r²SCAN+U predicts that Sr2FeIrO6 in P21/c has a states at the Fermi level per eV per atom of its element (Sr 4d) of 0.033, a states at the Fermi level per eV per atom of its element (Fe 3d) of 0.18, a states at the Fermi level per eV per atom of its element (Ir 5d) of 1.16 and a states at the Fermi level per eV per atom of its element (O 2p) of 0.14.
r2SCAN predicts that the (10-12) TiMnFe<sub>4</sub> surface in P-3m1 has a work function of 3.97 eV.
r2SCAN predicts that LuAgSe2 in P212121 has a highest phonon frequency of 207 cm-1, a highest longitudinal phonon frequency at gamma of 207 cm-1, a mean phonon frequency of 111 cm-1, a Debye temperature of the mean phonon frequency of 213 K, a widest phonon gap of 0 cm-1 and a zero point energy of 20.6 meV/atom.
HSE06 fit to orders, Monte Carlo gives CaCuO<sub>2</sub> in P4/mmm (couplings: orders-hse06, transition: Néel, kelvin: 300) (remark: classical, and 931 K with the quantum factor) a Néel temperature by the fit to orders in HSE06 of 310 K.
r2SCAN gives LaPtCuGe<sub>2</sub> in P4/nmm a volume of 18.9 Å³/atom.
r2SCAN predicts that Ca2GeN2 in P42/mbc has a bulk over shear modulus of 1.43, a longitudinal sound speed of 6.58 km/s, a transverse sound speed of 3.95 km/s, a mean sound speed of 4.37 km/s, a Debye temperature of 521 K and a minimum lattice thermal conductivity of 1.3 W/(m K).
PBEsol gives YTa<sub>7</sub>O<sub>19</sub> in P-6c2 (under biaxial strain of +1% in the (0001) plane) (remark: without LO-TO splitting) a highest zone-center phonon of 972 cm-1.
r²SCAN+rVV10 predicts that YbGeTe<sub>3</sub> in P-31m has a mean Bader charge (Yb) of 1.60 e, a mean Bader charge (Ge) of 0.34 e and a mean Bader charge (Te) of -0.65 e.
HSE06 predicts that LaF<sub>3</sub> in P6<sub>3</sub>cm has an electronic permittivity of 2.64, a refractive index of 1.62, a birefringence of 0.006, a reflectance below the gap of 0.056 and an electronic polarisability of 4.61 Å³ per formula unit. Experimentally, LaF3 (P-3c1) has a refractive index of 1.6 (approximate).
r2SCAN gives La<sub>2</sub>Co<sub>2</sub>Br in P-6m2 a nearest neighbours (Co–Co) of 2.35 Å, a nearest neighbours (La–Co) of 3.04 Å and a nearest neighbours (La–Br) of 3.37 Å.
r2SCAN predicts that YNiCu<sub>2</sub> in Cmcm has a shear modulus of 36.3 GPa, a Young's modulus of 98.0 GPa, a Poisson ratio of 0.35, a density of 7.37 g/cm³, a hydrostatic bulk modulus of 107 GPa and a universal anisotropy index of 0.84.
r²SCAN+U predicts that CrTiWO<sub>6</sub> in P4<sub>2</sub>nm (evaluated at temperature T = 300 K) has a frequency below which heat is carried (50%) of 66 cm-1 and a frequency below which heat is carried (90%) of 213 cm-1.
r²SCAN+U+rVV10 shifted to the HSE06 gap predicts that LiTlFeCl<sub>5</sub> in C2/c has a refractive index at 589 nm (at 26° from a) of 1.96, a refractive index at 589 nm (at 46° from c) of 1.99 and a refractive index at 589 nm (along b) of 2.01.
r2SCAN gives Mg4Pd2Ga3 in C2/m a width of hyperbolic range of 0.00 eV and a mean interband ε2 from 800 to 2500 nm of 47.
r2SCAN gives AlMoSbO<sub>6</sub> in P-31c an electron density of states mass of 14 m_e, an effective density of conduction states at 300 K of 1.3e+21 per cm³, a distance to the next conduction band of its spin of 0.00 eV, a hole mass of 10 m_e, a hole density of states mass of 10 m_e and an effective density of valence states at 300 K of 8.1e+20 per cm³.
r²SCAN+rVV10 predicts that Pm-3m HoMg(110) on Pm-3m Ca3SnO(110) (remark: this method failed a lab check: work of separation) has a work of separation of 1.01 J/m².
PBEsol gives NbPt in Amm2 (+0.5% strain applied along the [001] axis) a volume of 16.2 Å³/atom.
r²SCAN+U gives Li<sub>5</sub>FeSi<sub>2</sub>O<sub>8</sub> in C2 a computed band gap of 2.88 eV.
r²SCAN+D3(BJ) predicts that SbNS<sub>2</sub>F<sub>6</sub> in C2/m (under an applied pressure of 1 GPa) has a volume of 15.3 Å³/atom.
HSE06 gives Na<sub>2</sub>H<sub>2</sub>ClF<sub>3</sub> in Pm (under biaxial strain of +4.5% in the (001) plane) a computed smallest direct gap of 6.269 eV, an energy relative to the unstrained cell of 6.386 meV/atom and a mean in-plane stress, positive in tension of 1.401 GPa.
RPBE predicts that the (10-11) GdCo<sub>3</sub>B<sub>2</sub> surface in P6/mmm has an adsorption energy of H by RPBE of -0.885 eV, an adsorption energy of CO by RPBE of -2.08 eV and an adsorption energy of H less that of CO by RPBE of 1.19 eV.
r2SCAN predicts that NbAu<sub>2</sub> in P6/mmm has a volume of 17.2 Å³/atom. Experimentally, it has a volume of 16.89 Å³/atom (diffraction).
HSE06 with spin–orbit coupling predicts that the InAs/InAs<sub>0.125</sub>P<sub>0.875</sub> heterojunction, pseudomorphic on GaSb(110) has an electron barrier from the first layer into the second of 0.218 eV, a hole barrier from the first layer into the second of 0.230 eV, a computed first layer's gap of 0.253 eV and a computed second layer's gap of 0.701 eV.
r2SCAN predicts that La<sub>2</sub>Pd<sub>6</sub>Sn in P-3m1 has an absorption of a small sphere in water (400 to 700 nm) of 16 μm²/μm³ and an absorption of a small sphere in water (700 to 1350 nm) of 5.7 μm²/μm³.